First-principles data

crystal & space group & theory & Mn²⁺ photoluminescence (PL) energy [eV] \\
\hline
orthorhombic Ca₂SnO₄ & #55 & a hybrid's calculation of manganese's light (HSE06 ΔSCF on r2SCAN+U's structure, scaled to measurement) & 1.765 \\